Computed values

1. Sr₂CaO₃ (Fddd): DFT (r2SCAN) highest phonon frequency 507 cm-1, highest longitudinal phonon frequency at gamma 507 cm-1, mean phonon frequency 243 cm-1, Debye temperature of the mean phonon frequency 465 K, widest phonon gap 0 cm-1, zero point energy 45.1 meV/atom
2. MnCo2 (P-3m1): DFT (r2SCAN) highest phonon frequency 351 cm-1, mean phonon frequency 213 cm-1, Debye temperature of the mean phonon frequency 408 K, widest phonon gap 0 cm-1, zero point energy 39.6 meV/atom, isochoric specific heat at 298 K 0.395 J/(g K)
3. LaAg₅Te₄ (Immm): r²SCAN+rVV10 (remark: has imaginary modes; may be too low, without LO-TO splitting) highest phonon frequency 155 cm-1
4. Cs2SiP2 (Ibam): r²SCAN+rVV10 highest phonon frequency 482 cm-1, highest longitudinal phonon frequency at gamma 482 cm-1, mean phonon frequency 188 cm-1, Debye temperature of the mean phonon frequency 361 K, widest phonon gap 37 cm-1, zero point energy 35.0 meV/atom
5. Ni₇PdSi₈ (P1̄): DFT (r2SCAN) highest phonon frequency 420 cm-1, mean phonon frequency 254 cm-1, Debye temperature of the mean phonon frequency 487 K, widest phonon gap 0 cm-1, zero point energy 47.2 meV/atom, isochoric specific heat at 298 K 0.470 J/(g K)
6. Cu2ZnSnS4 (P-42c): DFT (r2SCAN) highest phonon frequency 358 cm-1, mean phonon frequency 198 cm-1, Debye temperature of the mean phonon frequency 380 K, widest phonon gap 71 cm-1, zero point energy 36.8 meV/atom, isochoric specific heat at 298 K 0.414 J/(g K); vs experimental value: Cu2ZnSnS4 (I-4): Debye temperature = 302 K (single crystal, calorimetric, heat capacity below 7 K)
7. FeVSbO₆ (P4₂nm): r²SCAN+U highest phonon frequency 786 cm-1, mean phonon frequency 398 cm-1, Debye temperature of the mean phonon frequency 763 K, widest phonon gap 0 cm-1, zero point energy 74.0 meV/atom, isochoric specific heat at 298 K 0.504 J/(g K)
8. BaAlF₆ (R3̄m): DFT (r2SCAN) (remark: may be too low, without LO-TO splitting) highest phonon frequency 588 cm-1
9. LaMnO₄ (P2₁/c): r²SCAN+U highest phonon frequency 905 cm-1, highest longitudinal phonon frequency at gamma 891 cm-1, mean phonon frequency 354 cm-1, Debye temperature of the mean phonon frequency 680 K, widest phonon gap 290 cm-1, zero point energy 65.9 meV/atom
10. TiBO₃ (titanium borate) (C2/c): r²SCAN+U highest phonon frequency 1380 cm-1, highest longitudinal phonon frequency at gamma 1380 cm-1, mean phonon frequency 542 cm-1, Debye temperature of the mean phonon frequency 1040 K, widest phonon gap 254 cm-1, zero point energy 100.8 meV/atom
11. BeP₂O₆ (beryllium metaphosphate) (P2₁/c): DFT (r2SCAN) highest phonon frequency 1402 cm-1, highest longitudinal phonon frequency at gamma 1402 cm-1, mean phonon frequency 588 cm-1, Debye temperature of the mean phonon frequency 1127 K, widest phonon gap 65 cm-1, zero point energy 109.3 meV/atom
12. BaAsS₃ (P2₁/c): r²SCAN+rVV10 highest phonon frequency 460 cm-1, highest longitudinal phonon frequency at gamma 460 cm-1, mean phonon frequency 193 cm-1, Debye temperature of the mean phonon frequency 370 K, widest phonon gap 93 cm-1, zero point energy 35.9 meV/atom